{"formula": "ordered Sn0.4Si0.1Ge0.5", "sg": "Cm, monoclinic", "xc": "SOGGA", "near-Fermi-level density of states (DOS, window half-width ≈ 0.4 eV) [states/eV per atom]": 0.102}
{"formula": "YSc4Mg2", "sg": "Cmmm", "xc": "r2SCAN", "mean atoms-in-molecules (AIM) charge on Y [e]": 0.13, "mean atoms-in-molecules (AIM) charge on Sc [e]": 0.38}
{"formula": "Sc3Au4Si2", "sg": "C2/m", "xc": "r2SCAN", "ρλ product along the least favorable axis [×10⁻¹⁶ Ω m²]": 24.9}
{"formula": "YF3", "sg": "P-3c1, trigonal", "case": "Cd_Y defect", "xc": "r2SCAN, against HSE06's band edges", "donor energy level below the bottom of the conduction band [eV]": 9.53}
{"formula": "K3AcSb2O6", "sg": "P-3m1, trigonal", "xc": "r2SCAN", "Vzz(Ac) [×10²¹ V/m²]": -11.0, "electric field gradient asymmetry η at the actinium nucleus": 0.00, "Vzz(Sb) [×10²¹ V/m²]": -31.8, "electric field gradient asymmetry η at the antimony nucleus": 0.00, "absolute value of eQV_zz/h at the antimony nucleus [MHz]": 418, "highest nuclear quadrupole resonance frequency of antimony [MHz]": 125}
{"formula": "SrMnTeO6", "sg": "P312, trigonal", "xc": "SevenNet-0 (machine-learned potential)", "remark": "without LO-TO splitting", "top zone-centre optical mode [1/cm]": 633}
{"formula": "Fe8Ni", "sg": "I4/mmm, tetragonal", "xc": "r2SCAN", "Vzz(Ni) [×10²¹ V/m²]": 3.77, "electric field gradient asymmetry η at the nickel nucleus": 0.00, "absolute value of eQV_zz/h at the nickel nucleus [MHz]": 14.8, "highest nuclear quadrupole resonance frequency of nickel [MHz]": 7.39}
{"formula": "InSiO3", "sg": "P-31m", "case": "Cl on O's site", "xc": "DD-RSH-CAM", "(+1/0) defect level above the top of the valence band [eV]": 4.51, "donor ionization energy (+1/0) [eV]": 1.26, "acceptor ionization energy (0/-1) [eV]": 5.09, "(0/-1) defect level below the bottom of the conduction band [eV]": 0.68}
{"formula": "Hf5C4O", "sg": "C2/m, monoclinic", "xc": "r2SCAN", "theoretical density [g cm⁻³]": 12.83, "E_compound − E_competing phases [meV per atom]": 15, "cohesion energy [eV atom⁻¹]": 7.98, "total DOS at the Fermi energy [per eV per atom]": 0.22}
{"formula": "SrAgBiTe3", "sg": "P2_1/m, monoclinic", "xc": "r2SCAN+rVV10", "formation energy from the elements [eV atom⁻¹]": -0.8}
{"formula": "C40 NbSi2", "sg": "P6222", "xc": "r2SCAN, at 300 K with vibrations", "equilibrium volume at 300 K (r2SCAN + phonons) [Å³ per atom]": 14.69, "experiment": "volume = 14.60 Å³/atom (diffraction)"}
{"formula": "ScZrPt2Zn2", "sg": "P-3m1, trigonal", "xc": "r2SCAN", "absorptive part of the interband relative permittivity at 0.5 eV": 88, "absorptive part of the interband relative permittivity at 0.75 eV": 60, "absorptive part of the interband relative permittivity at 1 eV": 36, "absorptive part of the interband relative permittivity at 1.25 eV": 22, "absorptive part of the interband relative permittivity at 1.5 eV": 16, "absorptive part of the interband relative permittivity at 2 eV": 13}